r2SCAN+D3(BJ) predicts that a sheet of Nb3Se2 (I4/mmm) (1 layer) has a cleavage energy of 0.6 J/m2.

r2SCAN shifted to the HSE06 gap predicts that the lithium cobalt hydride Li3CoH6 (C2/m) has a principal index of refraction at λ = 589 nm with vibration direction 13° from c of 1.96, a refractive index at 589 nm for light polarized along b of 1.98 and a 589 nm refractive index along an indicatrix axis inclined at 22° to a of 1.99.

DFT (r2SCAN) gives Nb6VSn (Pm-3) a magnetic ordering (Curie) temperature of 309 K, a magnetic transition temperature (MFA) of 406 K, a Curie–Weiss θ of 406 K and a magnon band width of 518 meV.

MACE-MPA-0 (machine-learned potential) predicts that Ni2AuSn2 (P3m1) has a mean atomic volume of 17 Å³ per atom.

DFT (r2SCAN) predicts that Sc3HfPt4 intermetallic (Pmmm) has a number of electrons in occupied 3d states per Sc atom of 1.8, an occupied Sc 3d band center relative to the Fermi level of -3.04 eV, a number of electrons in occupied 5d states per Hf atom of 2.9, an occupied Hf 5d band center relative to the Fermi level of -3.64 eV, a number of electrons in occupied 5d states per Pt atom of 9.0 and an occupied Pt 5d band center relative to the Fermi level of -3.93 eV.

DFT (r2SCAN) gives the barium rhodium arsenide BaRh6As4 (P-6m2) a mean atomic volume of 16 Å³ per atom.

DFT (r2SCAN) predicts that the thallium actinium indium oxide TlAc2InO6 (P2_1/c) has a ΔHf of -2.5 eV/atom.

r2SCAN+U gives Mn2InO5 (Cmcm) a mean atomic volume of 12 Å³ per atom.

hybrid DFT (HSE06) predicts that TbFeO3 (Pnma) (remark: 4f levels left out) has a calculated electronic band gap of 3.6 eV.

DFT (r2SCAN) gives the tantalum iron silicide TaFeSi (Pnma) a site magnetic moment (max.) of 2.17 Bohr magnetons, a saturation magnetisation μ_0M_s of 0.00 T, a magnitude of the spin polarisation P at the Fermi energy of 0.00 % and an energetic preference for ferromagnetism over the lowest-lying alternative ordering of -80 meV per magnetic atom.

DFT (r2SCAN) gives HfPdSn intermetallic (P6_3mc) a mean atomic volume of 20 Å³ per atom. Experiment gives HfPdSn (F-43m) a volume of 20.83 Å³/atom (diffraction).

r2SCAN+rVV10 predicts that AgSbSeS (R3m) has a ΔE_hull of 124 meV per atom, a cohesive energy of 3.06 eV/atom, a mass per unit volume of 5.35 g cm⁻³ and a formation energy with SOC of -0.116 eV/atom.

DFT (r2SCAN) gives the scandium ruthenium gallium silicide Sc3RuGa3Si2 (P-62m) an average QTAIM atomic volume of Sc of 11.3 Å^3, an average QTAIM atomic volume of Ru of 21.9 Å^3, an average QTAIM atomic volume of Ga of 16.3 Å^3 and an average QTAIM atomic volume of Si of 23.7 Å^3.

hybrid DFT (HSE06) predicts that the silver zinc scandium fluoride Ag2ZnScF7 (Imm2) has a calculated smallest direct gap of 4.06 eV and a calculated band gap including spin-orbit coupling of 3.91 eV.

DFT (r2SCAN) gives Sr2Sb2O2S3 (C2/m) a ΔE_hull of 5 meV per atom, a cohesive energy of 4.29 eV/atom, a mass per unit volume of 4.58 g cm⁻³ and a formation energy with SOC of -1.699 eV/atom.

hybrid DFT (HSE06) predicts that the francium lithium molybdenum iodide Fr2LiMoI6 (Fm-3m) has a maximum magnitude of the atomic-sphere moment μ(Mo) of 2.43 Bohr magnetons.

rVV10 gives C2ZnN2S2 (C2/m) (at 0.5 GPa) a calculated electronic band gap of 1.3 eV.

r2SCAN+rVV10 gives C15H10N2OS (P-1) a shortest C–H bond length of 1.08 Å, a shortest C–N bond length of 1.16 Å, a shortest C–O bond length of 1.35 Å, a C–C nearest-neighbor distance of 1.38 Å and a shortest C–S bond length of 1.72 Å.

hybrid DFT (HSE06) gives CaZrS3 (Pnma) a calculated electronic band gap of 2.1 eV.

r2SCAN+U predicts that Ba4MnSb3O12 (Im-3m) (remark: may be too low, without LO-TO splitting) has a maximum phonon wavenumber of 630 cm⁻¹.

r2SCAN+rVV10 gives InGeTe2 (10-11) (R-3m) (top layer a half layer of Ge, then Te) a vacuum work function of 4.4 eV.

DFT-PBEsol predicts that ordered W0.75Mo0.25 (100) (I4/mmm) (8.9 Å thick film) has a vacuum work function of 4.9 eV.

r2SCAN+rVV10 with HSE06 band edges predicts that O at the Sb position in ordered Ga0.875Al0.125Sb (F-43m) (Wyck. 16e, frac. coords 0.37 0.37 0.37, defect's lowest-energy growth limit) (remark: further charges may be stable) has a formation energy at the VBM for charge state +1 of 3.94 eV, a formation energy at the VBM for charge state 0 of 4.26 eV and a formation energy at the VBM for charge state -1 of 4.41 eV.

DFT (r2SCAN) gives Ba2Sr2Ca2H7Cl4F (Pmm2) a decomposition energy (negative if stable) of 38 meV per atom.